Computed values

When BaWO4 (I41/a) is measured, the linear thermal expansion coefficient is 23 10⁻⁶/K (tetragonal, along c), the heat capacity is 133.8 J/(mol K) (298 K) and the standard entropy is 154.1 J/(mol K) (298 K). When scheelite-type BaWO4 in I41/a is calculated with DFT (PBEsol), the α_V/3 (300 K) is 11.97 ppm/K, the macroscopic Grüneisen parameter at 300 K is 1.142, the constant-pressure heat capacity at 300 K is 118.20 J/(mol K) and the entropy at 298.15 K is 156.12 J/(mol K).
We ran PET-OMAD-S (machine-learned potential) on NaMg₅ in P6̄2m and found that its α_V/3 (300 K) is 25.58 ppm/K, its macroscopic Grüneisen parameter at 300 K is 1.332, its constant-pressure heat capacity at 300 K is 146.46 J/(mol K) and its entropy at 298.15 K is 199.86 J/(mol K).
Measurements on KCl (Fm-3m) find a linear thermal expansion coefficient of 36.5 10⁻⁶/K (rocksalt), a Grüneisen parameter of 1.39, a heat capacity of 51.3 J/(mol K) (298.15 K, evaluated compilation) and a standard entropy of 82.59 J/(mol K) (298.15 K). When sylvite (KCl) is calculated with DFT (PBE), the α_V/3 (300 K) is 39.38 ppm/K, the macroscopic Grüneisen parameter at 300 K is 1.592, the constant-pressure heat capacity at 300 K is 51.42 J/(mol K) and the entropy at 298.15 K is 85.04 J/(mol K).
When ScNi in Pm-3m is calculated with PET-OMAD-S (machine-learned potential), the α_V/3 (300 K) is 12.90 ppm/K, the macroscopic Grüneisen parameter at 300 K is 1.662, the constant-pressure heat capacity at 300 K is 48.10 J/(mol K) and the entropy at 298.15 K is 68.34 J/(mol K).
As measured, CdSe (P63mc) has a linear thermal expansion coefficient of 3.8 10⁻⁶/K (300 K) and a heat capacity of 49.4 J/(mol K) (298 K, experimental value quoted from handbooks). As measured, CdSe (hexagonal, P63mc) has a standard entropy of 83.3 J/(mol K) (298 K). When zinc-blende CdSe in F4̄3m is calculated with DFT (PBEsol), the α_V/3 (300 K) is 3.691 ppm/K, the macroscopic Grüneisen parameter at 300 K is 0.411, the constant-pressure heat capacity at 300 K is 48.18 J/(mol K) and the entropy at 298.15 K is 86.04 J/(mol K).
We ran PET-OMAD-S (machine-learned potential) on TaNb₃ in Fm3̄m and found that its α_V/3 (300 K) is 8.107 ppm/K, its macroscopic Grüneisen parameter at 300 K is 1.641, its constant-pressure heat capacity at 300 K is 97.52 J/(mol K) and its entropy at 298.15 K is 156.20 J/(mol K).
As measured, BP (F-43m) has a linear thermal expansion coefficient of 3.65 10⁻⁶/K (zincblende), a heat capacity of 30.25 J/(mol K) (zincblende, 298.15 K) and a standard entropy of 6.4 cal/(mol K) (cubic, 298 K). When zinc-blende BP in F4̄3m is calculated with DFT (PBEsol), the α_V/3 (300 K) is 2.841 ppm/K, the macroscopic Grüneisen parameter at 300 K is 0.685, the constant-pressure heat capacity at 300 K is 29.38 J/(mol K) and the entropy at 298.15 K is 19.964 J/(mol K).
Experimentally, RbBr (Fm-3m) at ambient pressure has a heat capacity of 51.7 J/(mol K) (298 K) and a standard entropy of 110 J/(mol K) (298.15 K, evaluated compilation). Experimentally, RbBr (NaCl structure, Fm-3m) at ambient pressure has a Grüneisen parameter of 1.42 (from thermal data). Experimentally, RbBr (NaCl type, Fm-3m) at ambient pressure has a linear thermal expansion coefficient of 38.9 10⁻⁶/K. We ran PET-OMAD-S (machine-learned potential) on rock-salt RbBr in Fm-3m (at 3 GPa) and found that its α_V/3 (300 K) is 19.22 ppm/K, its macroscopic Grüneisen parameter at 300 K is 1.394, its constant-pressure heat capacity at 300 K is 50.24 J/(mol K) and its entropy at 298.15 K is 97.86 J/(mol K).